Simulation summary

Compound & Symmetry & System & Functional & Theoretical band gap [eV] & experiment \\
\hline
Ge$_{2}$Ir$_{5}$Ni$_{2}$Si$_{2}$ & P3m1 & - & DFT (PBEsol) & 0.0 & - \\
B20 FeSi & - & biaxial ε$_{∥}$ = +2%, (001) plane & r2SCAN meta-GGA & 0.3 & unstrained FeSi (B20, P213): band gap = 0.05 eV (at low temperature, approximate) \\
CuAmOTe & P4/nmm & - & r2SCAN meta-GGA & 0.0 & - \\
fcc Ir & Fm-3m & +1.6% uniaxial strain along [110], other dimensions held & r2SCAN+rVV10 & 0.0 & unstrained Ir (fcc, Fm-3m): band gap = 0 eV (a metal, no gap) \\
CsBaNiCl6 & I-4m2 & - & HSE06 hybrid DFT & 0.6 & - \\
RuPt & P4/mmm & +4.5% shear strain between [100] and [001] & GAM & 0.0 & - \\
B3 BeTe & - & +4.5% shear deformation between [110] and [001] & r2SCANh & 2.6 & unstrained BeTe (F-43m): band gap = 2.8 eV (indirect) \\
CuF$_{6}$Na$_{2}$ & P2$_{1}$/c & - & r2SCAN meta-GGA & 0.6 & - \\
Cu$_{3}$In$_{3}$Mg$_{2}$ & P6$_{3}$/mcm & - & r2SCAN meta-GGA & 0.0 & - \\
rutile F$_{2}$Zn & P4$_{2}$/mnm & - & HSE06 hybrid DFT & 6.0 & band gap = 7.0 eV \\
α-GeSe & Pnma & -1.5% uniaxial strain along [010] & r2SCAN meta-GGA & 0.9 & unstrained GeSe (Pnma): band gap = 1.13 eV (single crystal, room-temperature absorption) \\
ordered Mg$_{0.5}$Zn$_{0.5}$Te$_{0.5}$Se$_{0.5}$ & R3m & - & DD-RSH-CAM with spin-orbit coupling & 2.8 & - \\
ordered Hf$_{0.5}$Zr$_{1.5}$TaN$_{3}$ & P$\bar{6}$m2 & - & HSE06 hybrid DFT & 0.0 & - \\
ordered Rb$_{0.5}$Na$_{2.5}$As & Immm & - & PBEsol+D3(BJ) & 0.0 & - \\
spinel Cr$_{2}$S$_{4}$Zn & Fd$\bar{3}$m & - & r2SCAN+D4 & 0.9 & - \\
AlBaGa$_{2}$Zn$_{2}$ & P$\bar{3}$m1 & same cell size and shape as BaMgZn$_{2}$Ga$_{2}$ & HSE06 hybrid DFT & 0.0 & - \\